C₁₂H₁₄Cl₂I₄N₂Pb (P2₁/c) was studied in r2SCAN+rVV10, where its Pugh ratio (K/G) equals 2.76, its longitudinal sound velocity equals 2.45 km s⁻¹, its transverse acoustic velocity equals 1.21 km s⁻¹, its mean sound speed equals 1.36 km s⁻¹, its Θ_D equals 162 K and its theoretical minimum κ_L equals 0.43 W/m-K.
Be3(AsO4)2·2H2O (C2/c) was studied in r2SCAN meta-GGA, where its Pugh ratio (K/G) equals 1.39, its longitudinal sound velocity equals 5.50 km s⁻¹, its transverse acoustic velocity equals 3.33 km s⁻¹, its mean sound speed equals 3.68 km s⁻¹, its Θ_D equals 511 K and its theoretical minimum κ_L equals 1.5 W/m-K.
Within r2SCAN meta-GGA, Y₂Ir₄CuSi₃ (P4̄m2) (remark: metallic, and in good metals electrons carry most of the heat) is found to have a Pugh ratio (K/G) of 3.49, a longitudinal sound velocity of 4.88 km s⁻¹, a transverse acoustic velocity of 2.22 km s⁻¹, a mean sound speed of 2.50 km s⁻¹, a Θ_D of 292 K and a theoretical minimum κ_L of 0.80 W/m-K.
Within r2SCAN meta-GGA, TiRh₄Zn₂Si (P4/mmm) (remark: metallic, and in good metals electrons carry most of the heat) is found to have a Pugh ratio (K/G) of 2.60, a longitudinal sound velocity of 5.91 km s⁻¹, a transverse acoustic velocity of 2.98 km s⁻¹, a mean sound speed of 3.34 km s⁻¹, a Θ_D of 420 K and a theoretical minimum κ_L of 1.2 W/m-K.
Within r2SCAN meta-GGA, RuO₂ (P2₁/c) is found to have a Pugh ratio (K/G) of 1.99, a longitudinal sound velocity of 7.66 km s⁻¹, a transverse acoustic velocity of 4.20 km s⁻¹, a mean sound speed of 4.68 km s⁻¹, a Θ_D of 643 K and a theoretical minimum κ_L of 1.9 W/m-K. In experiments on RuO2 (P42/mnm), the Debye temperature is 544 K (single crystal, calorimetric, T^3 term of specific heat down to 2 K).
Within r2SCAN meta-GGA, MnIr₅Al₄ (P4/mmm) (remark: metallic, and in good metals electrons carry most of the heat) is found to have a Pugh ratio (K/G) of 1.82, a longitudinal sound velocity of 5.53 km s⁻¹, a transverse acoustic velocity of 3.12 km s⁻¹, a mean sound speed of 3.47 km s⁻¹, a Θ_D of 433 K and a theoretical minimum κ_L of 1.2 W/m-K.
Within r2SCAN+rVV10, La₄N₃ (R3̄m) (remark: metallic, and in good metals electrons carry most of the heat) is found to have a Pugh ratio (K/G) of 3.00, a longitudinal sound velocity of 4.02 km s⁻¹, a transverse acoustic velocity of 1.93 km s⁻¹, a mean sound speed of 2.17 km s⁻¹, a Θ_D of 231 K and a theoretical minimum κ_L of 0.56 W/m-K.
Within r2SCAN meta-GGA, La4Mn3RuSi4 (P-4m2) (remark: metallic, and in good metals electrons carry most of the heat) is found to have a Pugh ratio (K/G) of 1.58, a longitudinal sound velocity of 4.33 km s⁻¹, a transverse acoustic velocity of 2.54 km s⁻¹, a mean sound speed of 2.81 km s⁻¹, a Θ_D of 300 K and a theoretical minimum κ_L of 0.67 W/m-K.
Zr2RhZn (P4/mmm) was studied in r2SCAN meta-GGA (remark: metallic, and in good metals electrons carry most of the heat), where its Pugh ratio (K/G) equals 3.91, its longitudinal sound velocity equals 4.82 km s⁻¹, its transverse acoustic velocity equals 2.11 km s⁻¹, its mean sound speed equals 2.38 km s⁻¹, its Θ_D equals 270 K and its theoretical minimum κ_L equals 0.73 W/m-K.
Within r2SCAN meta-GGA, Sc₃Fe₇B₂ (R3̄m) (remark: metallic, and in good metals electrons carry most of the heat) is found to have a Pugh ratio (K/G) of 1.64, a longitudinal sound velocity of 6.66 km s⁻¹, a transverse acoustic velocity of 3.86 km s⁻¹, a mean sound speed of 4.29 km s⁻¹, a Θ_D of 547 K and a theoretical minimum κ_L of 1.5 W/m-K.
Within r2SCAN meta-GGA, Ba₃Pd₄Zn₂In₂ (P3̄m1) (remark: metallic, and in good metals electrons carry most of the heat) is found to have a Pugh ratio (K/G) of 3.40, a longitudinal sound velocity of 3.11 km s⁻¹, a transverse acoustic velocity of 1.43 km s⁻¹, a mean sound speed of 1.61 km s⁻¹, a Θ_D of 160 K and a theoretical minimum κ_L of 0.37 W/m-K.
La5Pd2O12 (C2/m) was studied in r2SCAN meta-GGA, where its Pugh ratio (K/G) equals 2.60, its longitudinal sound velocity equals 5.71 km s⁻¹, its transverse acoustic velocity equals 2.88 km s⁻¹, its mean sound speed equals 3.23 km s⁻¹, its Θ_D equals 387 K and its theoretical minimum κ_L equals 1.0 W/m-K.